Simulation summary

* InTe in Fm-3m, -3% biaxial strain in the (111) plane, other dimensions held: GGA-PBEsol density of states within about 0.2 eV of the Fermi level 0.414 states/eV per atom, mean Fermi velocity 11.04 10⁵ m/s, Drude plasma energy (mean over directions) 7.251 eV, Drude plasma energy (in the basal plane) 7.185 eV, Drude plasma energy (along c) 7.381 eV, resistivity times mean free path, ρλ (mean over directions) 11.16 10⁻¹⁶ Ω m²
* rutile-type iridium oxide, (100) face, 11.4 Å slab: DFT-LDA density of states within about 0.2 eV of the Fermi level 0.826 states/eV per atom
* TaAlF5 in Immm, +4.5% biaxial strain in the (001) plane: r²SCAN density of states within about 0.2 eV of the Fermi level 0.651 states/eV per atom
* NbSiAs in P4/nmm, -2% biaxial strain in the (001) plane: r²SCAN density of states within about 0.2 eV of the Fermi level 0.188 states/eV per atom, Drude plasma energy (mean over directions) 2.067 eV, Drude plasma energy (in the basal plane) 2.222 eV, Drude plasma energy (along c) 1.714 eV, resistivity times mean free path, ρλ (mean over directions) 54.02 10⁻¹⁶ Ω m², resistivity times mean free path, ρλ (in the basal plane) 45.73 10⁻¹⁶ Ω m²
* Sc₂Bi₂S₃ in R-3m: rev-vdW-DF2 density of states within about 0.2 eV of the Fermi level 0.792 states/eV per atom
* AgCuSn₂ in P-3m1: WC density of states within about 0.2 eV of the Fermi level 0.339 states/eV per atom, mean Fermi velocity 10.72 10⁵ m/s
* rock-salt YAs in Fm-3m, -3% biaxial strain in the (001) plane: optB86b-vdW density of states within about 0.2 eV of the Fermi level 0.114 states/eV per atom, energy relative to the unstrained cell 32.37 meV/atom, mean in-plane stress, positive in tension -7.684 GPa
* W₂RhAl₅ in P4/mmm: revPBE+SOC density of states within about 0.2 eV of the Fermi level 0.659 states/eV per atom
* Ta₂CuAl in P4/mmm: GGA-PBEsol density of states within about 0.2 eV of the Fermi level 0.750 states/eV per atom, mean Fermi velocity 3.554 10⁵ m/s, shear modulus (Hill average) 71.00 GPa, Young's modulus (Hill average) 188.2 GPa, elastic constant C11 321.2 GPa, elastic constant C12 100.6 GPa
* BaMg2Si2 in I4/mmm: DFT-LDA density of states within about 0.2 eV of the Fermi level 0.309 states/eV per atom
* L12 Ag₃Mg in Pm-3m: GGA-PBEsol density of states within about 0.2 eV of the Fermi level 0.284 states/eV per atom, mean Fermi velocity 12.03 10⁵ m/s, shear modulus (Hill average) 33.17 GPa, Young's modulus (Hill average) 89.15 GPa, elastic constant C11 118.2 GPa, elastic constant C12 83.69 GPa
* vanadium in Im-3m, at 8 GPa: revPBE density of states within about 0.2 eV of the Fermi level 1.639 states/eV per atom, mean Fermi velocity 4.262 10⁵ m/s, Drude plasma energy (mean over directions) 8.741 eV, resistivity times mean free path, ρλ (mean over directions) 3.256 10⁻¹⁶ Ω m² [measured: V (Im-3m) at ambient pressure: plasma energy 5.16 eV (Drude fit by eye to infrared optical constants)]